Al's first electron affinity is 0.43 eV. The measured first electron affinity of La is 0.56 eV. The element Ta has a first electron affinity of 0.33 eV.